crystal, space group, case, measured, theory, remark, result
Hf2Pb, P63/mmc, -, -, r2SCAN, -, volume 22.2 Å³ per atom
tetragonal Ta2WMo, P4/mmm, -, -, EAM (force field), -, elastic constant C44 108.7 GPa; Poisson's ratio (Hill average) 0.318; longitudinal speed of sound in a polycrystal 4.727 km/s; transverse speed of sound in a polycrystal 2.440 km/s; elastic Debye temperature 317.9 K
orthorhombic cobaltic sulfate, Pbcn, -, -, r2SCAN+U, -, nearest neighbours (S–O) 1.45 Å; nearest neighbours (Co–O) 1.91 Å
monoclinic CuAl(11-2)/monoclinic Ba3P14(011) interface, -, -, -, r2SCAN+rVV10, -, shortest distance across 2.22 Å
rhombohedral W2Nb3C5, R-3m, -, -, PET-OMAD-S (machine-learned potential), -, bulk modulus 303 GPa
rhombohedral InSiS3, R-3, -, -, derived from DFT (r2SCAN), -, band gap of the r2SCAN run from which G0W0 starts 2.02 eV
orthorhombic Ta6W5Ru, Immm, -, -, r2SCAN, -, elastic constant (C11) 394 GPa; elastic constant (C12) 181 GPa; elastic constant (C13) 213 GPa; elastic constant (C22) 423 GPa; elastic constant (C23) 184 GPa; elastic constant (C33) 396 GPa
2H-BaNiO3, P63/mmc, -, -, r2SCAN+U and r2SCAN, -, strongest Raman line 642 cm-1; strongest Raman line percent of area 53; strongest Raman line efficiency 1700 ×10⁻⁹ per cm per sr; total Raman efficiency 3200 ×10⁻⁹ per cm per sr; mean electronic permittivity 5.50
orthorhombic YMoN3, Ama2, +0.75% biaxial strain in the (010) plane, -, PBEsol, -, "energy relative to the unstrained cell 1.213 meV/atom; mean in-plane stress, positive in tension 1.803 GPa"
rhombohedral Pr3Pt4, R-3, -, -, r2SCAN, -, plasma frequency 2.64 eV; rms Fermi velocity 3.67 ×10⁵ m/s; resistivity times mean free path 28.7 ×10⁻¹⁶ Ω m²; lowest plasma frequency 2.27 eV; highest plasma frequency 3.25 eV; resistivity times mean free path along best axis 20.5 ×10⁻¹⁶ Ω m²
K2PbCdO4, P2/m, -, -, r2SCAN shifted to the HSE06 gap, -, computed onset above band gap 0.87 eV; onset of direct absorption at 10 per μm 3.49 eV; direct absorption at 589 nm 0.00 per μm; efficiency of an ideal solar cell 0.5 μm thick by direct absorption 6.2 %
orthorhombic NaSmGeO4, Pnma, -, NaSmGeO4 (Pna21): volume = 14.31 Å³/atom (diffraction), r2SCAN, -, volume 14.5 Å³ per atom
α-aluminum oxide, R-3c, C_Al–V_O center, -, r2SCAN, C_Al–v_O(-1) can rearrange into a lower defect; C_Al–v_O can rearrange into a lower defect, binding energy (positive if they attract) (C_Al(-1) + v_O(0) → C_Al–v_O(-1)) 2.88 eV
tetragonal Ag2ScInSe4, I-4, -, -, r2SCAN+rVV10, -, mean electron effective mass 0.33 electron masses
stannite-type Cu2FeGeSe4, -, at 300 K, -, r2SCAN, -, lattice thermal conductivity 6.8 W/(m K); isotopically pure lattice thermal conductivity 6.9 W/(m K); lattice thermal conductivity in 100 nm grains 3.0 W/(m K); lattice thermal diffusivity 3.8 mm²/s; isochoric heat capacity 1.81 MJ/(m³ K); heat capacity weighted anharmonic linewidth percent of frequency 1.9
orthorhombic Ca2InAlO5, Cmc21, -, -, r2SCAN, -, largest longitudinal e 0.98 C/m²; largest longitudinal d 15.2 pC/N; largest shear d 15.4 pC/N; size of hydrostatic d 10.8 pC/N; largest longitudinal g 110 mV m/N; largest thickness coupling k2 6.9 %
Ca6FeN5, P63/mcm, -, -, r2SCAN, -, largest spin moment within a sphere 2.16 μB
NbRuP, Pnma, "(210) surface, ending in P over Nb", -, r2SCAN, -, work function 4.40 eV
TaV6Mo5, Cmmm, -, -, r2SCAN, -, states at the Fermi level per eV per atom of its element (Ta 5d) 0.89; states at the Fermi level per eV per atom of its element (V 3d) 0.91; states at the Fermi level per eV per atom of its element (Mo 4d) 0.58
monoclinic molybdenum diphosphide, C2/m, -3% biaxial strain in the (001) plane, -, PET-OMat-S (machine-learned potential), -, "energy relative to the unstrained cell 26.17 meV/atom; mean in-plane stress, positive in tension -10.01 GPa"
cubic NdPt3, Pm-3m, (111)-oriented surface, -, "RPA, on RPBE's structures", -, adsorption energy of CO in the RPA -1.61 eV
cubic Tb4Zn3Al, Im-3m, -, -, r2SCAN, -, volume 22.9 Å³ per atom
1T-manganese diselenide, -, -, "MnSe2 (cubic, Pa-3): ordered moment = 5 μB (for Mn, 4.2 K)", PBEsol+SOC, -, "density of states within about 0.4 eV of the Fermi level 0.583 states/eV per atom; largest spin moment on one atom 3.020 μB; largest orbital moment on one atom, in size 0.034 μB"
orthorhombic ZrPd2Zn, Pmmn, -, -, r2SCAN, -, "electrons per atom (filled shells, Zr 4d) 3.1; band centre from the Fermi level (filled shells, Zr 4d) -2.68 eV; electrons per atom (filled shells, Pd 4d) 9.3; band centre from the Fermi level (filled shells, Pd 4d) -3.65 eV; electrons per atom (filled shells, Zn 3d) 9.9; band centre from the Fermi level (filled shells, Zn 3d) -7.50 eV"
CH10AlFN2O6P2, Cmcm, -, -, r2SCAN+rVV10, -, mean on site force constant (F) 140 N/m
rhombohedral CoPt2Ni, R-3m, "(11-20)-oriented surface, 5.3 Å film", -, PBEsol, -, density of states within about 0.2 eV of the Fermi level 1.371 states/eV per atom; spin polarisation near the Fermi level -64.58 %; largest spin moment on one atom 2.084 μB
cubic NaBaIrH6, F-43m, -, -, r2SCAN, -, energy above hull 0.0 meV/atom; cohesive energy 3.32 eV/atom; density 5.04 g/cm³; formation energy with spin-orbit coupling -0.625 eV/atom
monoclinic Y3Pt3Al8, C2/m, -, -, r2SCAN, -, states at the Fermi level 0.31 per eV per atom
monoclinic HfZr2S6, C2/m, -, -, r2SCAN+rVV10, -, field gradient Vzz (Hf) -1.96 ×10²¹ V/m²; field gradient's asymmetry (Hf) 0.43; quadrupole coupling size (Hf) 160 MHz; highest NQR line (Hf) 33.6 MHz; field gradient Vzz (Zr) -0.61 ×10²¹ V/m²; field gradient's asymmetry (Zr) 0.01
tetragonal Y2ReO5, I4/m, -, -, r2SCAN, -, electron mass (in the ab plane) 1.9 m_e; electron mass (along c) 0.62 m_e
cubic Ga4Sb3As, P-43m, Si_Ga defect, -, HSE06, further charges may be stable, transition level above valence band (+1/0) 0.47 eV; transition level below conduction band (+1/0) 0.00 eV
orthorhombic SrCu2O3, Cmmm, -, -, r2SCAN, -, field gradient Vzz (Sr) -4.66 ×10²¹ V/m²; field gradient's asymmetry (Sr) 0.00; quadrupole coupling size (Sr) 34.4 MHz; highest NQR line (Sr) 5.73 MHz; field gradient Vzz (Cu) 2.54 ×10²¹ V/m²; field gradient's asymmetry (Cu) 0.60